{"compound": "B20 iron monosilicide", "lab value": "bulk modulus 172 GPa (B20, powder, X-ray diffraction in multianvil apparatus)", "method": "r²SCAN", "pressure coefficient dω/dp of the highest optical phonon [cm-1/GPa]": 3.6, "mode Grüneisen parameter γ of the highest optical phonon": 1.55, "γ_min for phonon modes with ω ≥ 50 cm-1": 1.02, "bulk modulus (K) [GPa]": 196}
{"compound": "scandium niobate", "space_group": "F-43m", "method": "HSE", "softest optical mode frequency at q = 0 (negative if unstable) [cm⁻¹]": 50.54}
{"compound": "pseudobrookite magnesium dititanate", "system": "N atom occupying an O lattice site (N_O), frac. coords [0, 0.31, 0.06], Wyckoff symbol 8f", "method": "r2SCAN with HSE06 band edges", "number of singly occupied orbitals in the +3 charge state": 2, "number of singly occupied orbitals in the +2 charge state": 1, "number of singly occupied orbitals in the +1 charge state": 0.00, "number of singly occupied orbitals in the -1 charge state": 0.00}
{"compound": "Mg7Ga5 intermetallic", "space_group": "C2/m", "method": "r²SCAN", "unscreened Drude ħω_p [eV]": 6.31, "minimum principal-axis bare plasma energy ħω_p,min [eV]": 5.89, "lowest plasmon excitation energy [eV]": 12.60, "−Re(ε)/Im(ε) at a wavelength of 633 nm": 1.8, "solar absorptance of an opaque sample [%]": 14, "fraction of daylight transmitted by a 10-nm-thick film [%]": 14}
{"compound": "KBaGeNbO6", "space_group": "F-43m", "method": "r²SCAN", "magnetic moment [μB per atom]": 0.00}
{"compound": "SrSnS3", "space_group": "Pnma", "method": "phonons at Γ and the response to a field (r2SCAN+rVV10)", "ε_static as supplied to AMSET": 16.5, "effective POP energy [meV]": 33}
{"compound": "chromium molybdenum fluoride CrMoF6", "space_group": "R-3", "system": "(10-14) face, outermost layer F, subsurface F and CrMoF2", "method": "r2SCAN+U", "sphere-integrated magnetic moment of the topmost chromium atoms [μB]": 3.03, "sphere-integrated magnetic moment of the topmost molybdenum atoms [μB]": 0.99}
{"compound": "copper gold gallium selenide CuAuGa2Se4", "space_group": "I-4", "method": "r2SCAN shifted to the HSE06 gap", "refractive index at 589 nm (E ⊥ c)": 3.33, "refractive index along the c axis at 589 nm": 3.23}
{"compound": "ScAl3C3", "space_group": "P63/mmc", "lab value": "volume 11.68 Å³/atom (diffraction)", "method": "r²SCAN", "V/N [Å³/atom]": 11.6}
{"compound": "Na3LiMo2O8·6H2O", "space_group": "R3c", "method": "r²SCAN", "unsigned quadrupole coupling constant (QCC) of Li [MHz]": 0.016, "highest ν_NQR(Li) [MHz]": 0.008}
{"compound": "ThGa2", "space_group": "I41/amd", "system": "(110) surface", "method": "GGA-PBEsol", "specific surface energy [J/m^2]": 1.42}
{"compound": "Zr4AgIn intermetallic", "space_group": "Cmmm", "method": "r²SCAN", "elastic modulus c44 [GPa]": 52.5, "elastic modulus c55 [GPa]": 44.1, "elastic modulus c66 [GPa]": 51.6}
{"compound": "beta-WB", "space_group": "Cmcm", "lab value": "WB (I41/amd): linear thermal expansion coefficient 6.9 10⁻⁶/K (293 to 2478 K, approximate)", "method": "r²SCAN", "linear thermal expansion coefficient αa at 300 K [ppm/K]": 7.5, "b-axis CTE at 300 K [ppm/K]": 4.5, "axial thermal expansivity αc at 300 K [ppm/K]": 4.7}
{"compound": "Ba2Am(BO3)2", "space_group": "C2/m", "method": "HSE", "calculated smallest direct gap [eV]": 0.60}
{"compound": "BaPd2Au10", "space_group": "Fmmm", "method": "r²SCAN", "V/N [Å³/atom]": 19.2}
{"compound": "FePd3 intermetallic", "space_group": "Imm2", "method": "r²SCAN", "elastic modulus c44 [GPa]": 22.7, "elastic modulus c55 [GPa]": 64.1, "elastic modulus c66 [GPa]": 61.7}
{"compound": "glassy Si12Sb19Te28Se41", "method": "r2SCAN+rVV10", "remark": "a learned potential made the glass; its conductivities tend to be high", "amorphous limit of thermal conductivity (Cahill–Pohl) at 300 K [W m⁻¹ K⁻¹]": 0.24, "high-temperature k_min from the Cahill model [W m⁻¹ K⁻¹]": 0.24, "longitudinal wave velocity [km/s]": 2.13, "shear wave velocity [km/s]": 1.15}
{"compound": "In3Al2P5", "space_group": "C2/m", "method": "PET-OMat-S (machine-learned potential)", "ΔEf [eV atom⁻¹]": -0.11}
{"compound": "strontium lanthanum tungsten oxide Sr2LaWO6", "space_group": "P-1", "method": "r2SCAN+U", "conduction-band density-of-states effective mass [mₑ]": 2.2, "effective density of states at the conduction band edge at 300 K [cm^-3]": 8.2e+19, "ΔE to next CB (same spin) [eV]": 0.31, "hole effective mass [mₑ]": 10, "density of states effective mass of holes [mₑ]": 7.5, "NV (300 K) [cm^-3]": 5.2e+20}
{"compound": "LaY3O6", "space_group": "Ia-3", "system": "holes", "method": "r2SCAN + SOC", "thermopower S with 1e+18 carriers/cm³ at 900 K [uV/K]": 832, "thermopower S with 1e+19 carriers/cm³ at 900 K [uV/K]": 633, "thermopower S with 1e+20 carriers/cm³ at 900 K [uV/K]": 435, "thermopower S with 1e+21 carriers/cm³ at 900 K [uV/K]": 240}
{"compound": "α-quartz silica", "system": "C-Mg pair (C_O–Mg_Si)", "method": "PBE0", "remark": "C_O–Mg_Si(+1) may not be converged", "E_bind (positive if bound) for (C_O-Mg_Si)^{1+} formed from C_O^{2+} + Mg_Si^{1-} [eV]": 7.67}
{"compound": "magnesium oxide", "space_group": "Fm-3m", "system": "interstitial Pt (Pt_i)", "method": "r2SCAN with HSE06 band edges", "remark": "further charges may be stable", "zero-phonon transition energy for electron capture by the q = +1 defect [eV]": 3.76, "E_rel (e⁻ capture at q = +1) [eV]": 1.42, "average vibrational quantum for electron capture by a centre of charge +1 [meV]": 65, "lower limit on the Huang–Rhys factor for electron capture by a center of charge +1": 21.9, "classical activation energy for non-radiative electron capture by a centre of charge +1 [eV]": 0.96, "peak emission energy Eem for electron capture at charge +1 (if radiative) [eV]": 2.33}
{"compound": "Nb6AuBi intermetallic", "space_group": "Cmcm", "method": "r²SCAN", "bulk modulus K [GPa]": 124}
{"compound": "TiIrAl intermetallic", "space_group": "P-62m", "method": "r²SCAN", "bulk resistivity times mean free path along the axis where the product is largest [×10⁻¹⁶ Ω m²]": 104}
{"compound": "ordered Mg0.75Hg0.25Se (100) surface", "space_group": "P-43m", "system": "outermost layer Hg (out of MgHg), subsurface 2 Se, from the bulk band edges", "method": "r2SCAN+rVV10", "surface IP [eV]": 6.27}
{"compound": "BaSi6N8 (110) surface", "space_group": "Imm2", "system": "outermost layer half a layer of Ba, subsurface N, from the bulk band edges", "method": "r²SCAN", "surface IP [eV]": 4.12}
{"compound": "copper beryllium cobalt oxide CuBe2CoO4", "space_group": "P63/mmc", "method": "r2SCAN+U", "rigidity modulus [GPa]": 107, "Young's modulus of elasticity [GPa]": 274}
{"compound": "V4FeRh intermetallic", "space_group": "P4/mmm", "method": "r²SCAN", "σ_abs/V for a small spherical nanoparticle in water at λ = 400–700 nm [μm²/μm³]": 9.9, "σ_abs/V for a small spherical nanoparticle in water at λ = 700–1350 nm [μm²/μm³]": 3.4}
{"compound": "Ca4Ga3Al", "space_group": "Pmm2", "method": "r²SCAN", "Ca 3d contribution to N(EF) in states per eV per Ca atom": 0.33, "Ga 4s contribution to N(EF) in states per eV per Ga atom": 0.019, "Ga 4p contribution to N(EF) in states per eV per Ga atom": 0.49, "Al 3p contribution to N(EF) in states per eV per Al atom": 0.49}
{"compound": "Cs2ZnPdF6", "space_group": "Fm-3m", "method": "r2SCAN shifted to the HSE06 gap", "long-wavelength refractive index": 1.68, "ε∞": 2.82, "refractive index at 589 nm": 1.71, "Abbe number (νd)": 26, "lowest photon energy with direct absorption coefficient α_dir ≥ 1 μm⁻¹ [eV]": 3.70, "calculated onset energy in excess of the band gap Eg [eV]": 0.41}
{"compound": "TmSb", "space_group": "Pm-3m", "method": "r2SCAN+rVV10", "DOS at the Fermi level (SOC included) [per eV per atom]": 0.39}
{"compound": "barium copper oxide Ba2Cu2O3", "space_group": "C2/m", "method": "r²SCAN", "ΔEf [eV atom⁻¹]": -1.83}